Computed values

r2SCAN0 gives alpha-zirconium in P63/mmc a volume of 24 Å³/atom. When it is measured, the volume is 23.28 Å³/atom (diffraction).